DFT results

1. trigonal Pd₂CuAl₃ [P3̄m1]: DFT (r2SCAN) energy above hull 15 meV/atom, cohesive energy 4.50 eV/atom, states at Fermi level 0.21 per eV per atom, unenhanced Sommerfeld coefficient 2.94 mJ/(mol K²), density 7.17 g/cm³
2. fergusonite NdNbO₄: DFT (r2SCAN) vibrational entropy (50 K) 8.4 J/(mol K), vibrational entropy (100 K) 31.8 J/(mol K), vibrational entropy (200 K) 82.2 J/(mol K), vibrational entropy (298 K) 123.6 J/(mol K), vibrational entropy (600 K) 213.6 J/(mol K), vibrational entropy (1000 K) 286.2 J/(mol K)
3. Ba2Ag3ZnAl4 [P-4m2]: DFT (r2SCAN) energy above hull 86 meV/atom, cohesive energy 3.07 eV/atom, states at Fermi level 0.63 per eV per atom, unenhanced Sommerfeld coefficient 14.8 mJ/(mol K²), density 5.46 g/cm³
4. tetragonal SrScB₁₂ [P4/mmm]: DFT (r2SCAN) energy above hull 72 meV/atom, cohesive energy 6.11 eV/atom, states at Fermi level 0.10 per eV per atom, unenhanced Sommerfeld coefficient 3.2 mJ/(mol K²), density 3.11 g/cm³
5. cubic PtS₂ [Fd3̄m]: DFT (r2SCAN) lowest optical phonon at the zone centre (negative if imaginary) 94.09 cm⁻¹, mean linear thermal expansion coefficient at 300 K 4.247 10⁻⁶/K, mean Grüneisen parameter at 300 K 0.439, heat capacity at constant pressure at 300 K 65.64 J/(mol K), entropy at 298.15 K 75.30 J/(mol K); vs experimental value: PtS2 (Cd(OH)2 type, P-3m1): linear thermal expansion coefficient = 37 10⁻⁶/K (powder, along c, 293 to 523 K, high-temperature X-ray diffraction); PtS2 (P-3m1): heat capacity = 65.91 J/(mol K) (298.15 K, evaluated compilation), standard entropy = 74.68 J/(mol K) (298 K)
6. hexagonal NiTe: DFT (r2SCAN) energy above hull 46 meV/atom, cohesive energy 3.61 eV/atom, states at Fermi level 0.62 per eV per atom, unenhanced Sommerfeld coefficient 2.94 mJ/(mol K²), density 8.36 g/cm³, formation energy with spin-orbit coupling -0.142 eV/atom; vs experimental value: cohesive energy = 660 kJ/mol (heats of formation), density = 8.08 g/cm³ (NiAs type, powder, pycnometry), formation enthalpy = -8.52 kcal/mol (NiAs type, 298 K)
7. Mn-cordierite (Mn₂Al₄Si₅O₁₈): r²SCAN+U vibrational entropy (50 K) 23 J/(mol K), vibrational entropy (100 K) 99 J/(mol K), vibrational entropy (200 K) 276 J/(mol K), vibrational entropy (298 K) 438 J/(mol K), vibrational entropy (600 K) 821 J/(mol K), vibrational entropy (1000 K) 1157 J/(mol K)
8. orthorhombic V₃W [Cmcm]: DFT (r2SCAN) energy above hull 3 meV/atom, cohesive energy 5.54 eV/atom, states at Fermi level 1.07 per eV per atom, unenhanced Sommerfeld coefficient 10.08 mJ/(mol K²), density 10.01 g/cm³, formation energy with spin-orbit coupling -0.040 eV/atom
9. amorphous Ge₅Se₆₃Te₃₂: r²SCAN+rVV10 (remark: a learned potential made the glass) vibrational entropy at 300 K 5.58 k_B per atom, zero-point energy 21.8 meV/atom
10. orthorhombic TiRu₂RhAl₂ [Cmmm]: PBEsol+DMFT electronic heat capacity coefficient γ 5.304 mJ/(mol K²)
11. cubic RuIrZnGe [F4̄3m]: DFT (r2SCAN) energy above hull 19 meV/atom, cohesive energy 4.94 eV/atom, states at Fermi level 0.26 per eV per atom, unenhanced Sommerfeld coefficient 2.44 mJ/(mol K²), density 13.29 g/cm³, formation energy with spin-orbit coupling -0.237 eV/atom
12. BaCo2P4 [I4/mmm]: DFT (r2SCAN) energy above hull 69 meV/atom, cohesive energy 4.26 eV/atom, states at Fermi level 0.47 per eV per atom, unenhanced Sommerfeld coefficient 7.70 mJ/(mol K²), density 5.22 g/cm³
13. tetragonal CaNi₂P₂ [I4/mmm]: PET-OMAD-S (machine-learned potential) lowest optical phonon at the zone centre (negative if imaginary) 126.2 cm⁻¹, mean linear thermal expansion coefficient at 300 K 13.10 10⁻⁶/K, mean Grüneisen parameter at 300 K 1.815, heat capacity at constant pressure at 300 K 113.90 J/(mol K), entropy at 298.15 K 130.70 J/(mol K)
14. ScAg5Zn2 [Amm2]: DFT (r2SCAN) energy above hull 119 meV/atom, cohesive energy 2.71 eV/atom, states at Fermi level 0.68 per eV per atom, unenhanced Sommerfeld coefficient 12.72 mJ/(mol K²), density 8.67 g/cm³
15. tetragonal CsKCa₂Sb₂ [P4mm]: r²SCAN+rVV10 isochoric heat capacity (50 K) 81.0 J/(mol K), isochoric heat capacity (100 K) 120.6 J/(mol K), isochoric heat capacity (200 K) 141.0 J/(mol K), isochoric heat capacity (298 K) 145.8 J/(mol K), isochoric heat capacity (600 K) 148.8 J/(mol K), isochoric heat capacity (1000 K) 149.4 J/(mol K)
16. cubic Ba₂BiScO₆ [Fm3̄m]: DFT (r2SCAN) isochoric heat capacity (50 K) 49 J/(mol K), isochoric heat capacity (100 K) 111 J/(mol K), isochoric heat capacity (200 K) 179 J/(mol K), isochoric heat capacity (298 K) 209 J/(mol K), isochoric heat capacity (600 K) 237 J/(mol K), isochoric heat capacity (1000 K) 245 J/(mol K)
17. tetragonal Cr₃FeIr₁₂ [P4/mmm]: DFT (r2SCAN) energy above hull 13 meV/atom, cohesive energy 6.49 eV/atom, states at Fermi level 0.81 per eV per atom, unenhanced Sommerfeld coefficient 30.4 mJ/(mol K²), density 18.95 g/cm³, formation energy with spin-orbit coupling -0.206 eV/atom
18. monoclinic Ti₄Pd₂In₅ [P2/m]: DFT (r2SCAN) energy above hull 29 meV/atom, cohesive energy 3.91 eV/atom, states at Fermi level 0.33 per eV per atom, unenhanced Sommerfeld coefficient 8.5 mJ/(mol K²), density 7.76 g/cm³
19. cubic Y₂AgAu [Fm3̄m]: PET-OMAD-S (machine-learned potential) mean linear thermal expansion coefficient at 300 K 15.61 10⁻⁶/K, mean Grüneisen parameter at 300 K 2.067, heat capacity at constant pressure at 300 K 100.64 J/(mol K), entropy at 298.15 K 191.96 J/(mol K)
20. tetragonal Ir₄Rh₅Ni [P4/mmm]: PBEsol+DMFT electronic heat capacity coefficient γ 36.92 mJ/(mol K²)
21. rhombohedral SrAg₃Ga₃ [R3̄m]: DFT (r2SCAN) energy above hull 95 meV/atom, cohesive energy 2.91 eV/atom, states at Fermi level 0.24 per eV per atom, unenhanced Sommerfeld coefficient 4.06 mJ/(mol K²), density 7.19 g/cm³
22. hexagonal AuAlS₂ [P6₃/mmc]: DFT (r2SCAN) isochoric heat capacity (50 K) 24.0 J/(mol K), isochoric heat capacity (100 K) 45.6 J/(mol K), isochoric heat capacity (200 K) 75.2 J/(mol K), isochoric heat capacity (298 K) 86.8 J/(mol K), isochoric heat capacity (600 K) 96.4 J/(mol K), isochoric heat capacity (1000 K) 98.4 J/(mol K)
23. monoclinic Ca₂PtGaO₆ [P2₁/c]: DFT (r2SCAN) isochoric heat capacity (50 K) 23 J/(mol K), isochoric heat capacity (100 K) 78 J/(mol K), isochoric heat capacity (200 K) 157 J/(mol K), isochoric heat capacity (298 K) 196 J/(mol K), isochoric heat capacity (600 K) 234 J/(mol K), isochoric heat capacity (1000 K) 243 J/(mol K)
24. monoclinic SiP₂O₇ [C2/c]: a learned potential, harmonic, at constant volume, without any electrons' part, on a structure that the potential relaxed and DFT didn't harmonic heat capacity at 298 K by a learned potential 139 J/(mol K)
25. rhombohedral Hf₂AsSe₂ [R3̄m]: r²SCAN+rVV10 energy above hull 25 meV/atom, cohesive energy 5.74 eV/atom, states at Fermi level 0.28 per eV per atom, unenhanced Sommerfeld coefficient 3.25 mJ/(mol K²), density 8.59 g/cm³, formation energy with spin-orbit coupling -1.368 eV/atom
26. La2O2Te [I4/mmm]: DFT (r2SCAN) lowest optical phonon at the zone centre (negative if imaginary) 72.69 cm⁻¹, mean linear thermal expansion coefficient at 300 K 11.51 10⁻⁶/K, thermal expansion coefficient across the c axis at 300 K 11.68 10⁻⁶/K, thermal expansion coefficient along the c axis at 300 K 11.15 10⁻⁶/K, mean Grüneisen parameter at 300 K 1.499, heat capacity at constant pressure at 300 K 112.95 J/(mol K)
27. monoclinic Am₃SbO₃ [C2/m]: DFT (r2SCAN) energy above hull 0.0 meV/atom, cohesive energy 5.19 eV/atom, states at Fermi level 0.65 per eV per atom, unenhanced Sommerfeld coefficient 10.71 mJ/(mol K²), density 10.55 g/cm³, formation energy with spin-orbit coupling -2.694 eV/atom
28. orthorhombic Ba₃Au₄Ge₄ [Immm]: DFT (r2SCAN) energy above hull 21 meV/atom, cohesive energy 3.85 eV/atom, states at Fermi level 0.50 per eV per atom, unenhanced Sommerfeld coefficient 12.9 mJ/(mol K²), density 8.78 g/cm³, formation energy with spin-orbit coupling -0.650 eV/atom
29. MoAs [P-6m2]: DFT (r2SCAN) mean linear thermal expansion coefficient at 300 K 6.327 10⁻⁶/K, mean Grüneisen parameter at 300 K 1.540, heat capacity at constant pressure at 300 K 46.56 J/(mol K), entropy at 298.15 K 54.16 J/(mol K)
30. tetragonal LuTi₂Al₄ [I4/mmm]: PBEsol+DMFT electronic heat capacity coefficient γ 18.347 mJ/(mol K²)
31. tetragonal Nb₄N₅ [I4/m], under biaxial strain of -1.6% in the (001) plane: PBEsol+DMFT electronic heat capacity coefficient γ 3.942 mJ/(mol K²)
32. orthorhombic Ir₃Fe [Cmcm], +2% (001) biaxial strain, out-of-plane dimension fixed: PBEsol+DMFT electronic heat capacity coefficient γ 21.472 mJ/(mol K²)